formula & space group & system & theory & remark & calculated bandgap energy [eV] & experiment \\
\hline
La$_2$ZnSi$_3$O$_{10}$ & No. 2 & - & r2SCAN meta-GGA & - & 4.78 & - \\
ZnAlPS & No. 160 & - & DD-r²SCANH with spin-orbit coupling & - & 3.41 & - \\
rubidium (Rb) & No. 229 & under 3 GPa & GGA-PBEsol & - & 0.00 & Rb (Im-3m) at ambient pressure: band gap 0 eV (a metal, no gap) \\
NaPb2NdS4 & Cmmm & - & HSE06 hybrid DFT & 4f levels left out & 1.44 & - \\
Pd2SBr2 & I41/amd & - & HSE06 hybrid DFT & - & 1.96 & - \\
ordered In$_{0.5}$Ga$_{0.5}$N & No. 156 & - & HSE03 & - & 1.22 & In0.5Ga0.5N (alloy, wurtzite, P63mc): band gap 1.75 eV (film, 295 K, optical absorption) \\
Cs3Lu5Sb6 & F222 & - & HSE06 hybrid DFT & - & 1.01 & - \\
RbCl$_3$ & No. 166 & - & HSE06 hybrid DFT & - & 3.77 & - \\
K$_8$Li$_5$Be$_7$AlF$_{30}$ & No. 25 & - & HSE06 hybrid DFT & - & 8.27 & - \\
zinc-blende CdS & F-43m & - & GW (G₀W₀@PBE) & - & 1.98 & band gap 2.42 eV (sphalerite, 298 K) \\
KTaH$_6$ & No. 115 & NM calculation & GGA-PBE & - & 0.05 & - \\
Sr3SnBr4F4 & P4mm & - & r²SCAN+rVV10 & - & 3.27 & - \\
Hg$_2$Ge$_2$O$_5$ & No. 5 & - & r2SCAN meta-GGA & - & 3.00 & - \\
RaBa$_2$WO$_6$ & No. 87 & - & HSE06 hybrid DFT & - & 4.09 & - \\
Ruddlesden-Popper Sr2TiO4 & I4/mmm & - & HSE06 hybrid DFT & - & 3.52 & band gap 3.33 eV (Ruddlesden-Popper n=1 layered perovskite, tetragonal, powder, UV-Vis diffuse reflectance) \\
Fe2TiO4 & Fd-3m & - & GGA-PBE & - & 0.00 & band gap 2.12 eV \\
C & Fd-3m & at 8 GPa & PBE0@PBE & - & 5.97 & C (diamond, Fd-3m) at ambient pressure: band gap 5.5 eV (298 K) \\
GeSi$_2$N$_4$ & No. 6 & under 10 GPa & HSE06@PBE & - & 5.45 & - \\
BaAl2TeBr6 & P1 & - & G0W0 with spin-orbit coupling & - & 5.62 & - \\
Li$_3$Co$_2$(PO$_4$)(P$_2$O$_7$) & No. 1 & - & r²SCAN+U & - & 3.56 & - \\
RbAuI3 & I4/mmm & - & HSE06 hybrid DFT & - & 0.66 & RbAuI3 (distorted double perovskite, monoclinic, C2/m): band gap 1.11 eV (powder absorption spectroscopy) \\
Ag$_4$Fe$_5$O$_{10}$ & No. 2 & - & r²SCAN+U & - & 0.00 & - \\
CaAcSnH & No. 129 & - & r²SCAN+rVV10 & - & 0.00 & - \\
zinc-blende ZnS & F-43m & +1.5% uniaxial strain along [111], other dimensions held & GGA-PBE & - & 1.92 & unstrained ZnS (sphalerite, F-43m): band gap 3.6 eV (at Γ) \\
ordered Sc$_{0.4}$In$_{0.2}$Ga$_{0.4}$N & No. 44 & - & GGA-PBEsol & - & 1.40 & - \\
bismuth bromide (BiBr$_3$) & No. 12 & - & GGA-PBE & - & 2.88 & - \\
ordered In$_{0.5}$Al$_{0.5}$P$_{0.5}$As$_{0.5}$ & No. 156 & +2.4% (0001) biaxial strain, out-of-plane dimension fixed & HSE06@PBE & - & 1.68 & - \\
Ba$_6$V$_2$W$_2$O$_{17}$ & No. 194 & - & HSE06 hybrid DFT & - & 4.91 & - \\
Mo$_2$IrB$_2$ & No. 127 & - & r2SCAN meta-GGA & - & 0.00 & - \\
cubic boron arsenide & - & ε$_{biax}$ = +0.8% in the (111) plane & GFN1-xTB (tight binding) & - & 1.22 & unstrained BAs (zincblende, F-43m): band gap 1.82 eV \\
delafossite CuInO2 & R-3m & - & GW (G₀W₀@PBE) & - & 1.46 & - \\
Hf2TiO6 & I4/mmm & - & GW (G₀W₀@PBE) & - & 3.00 & - \\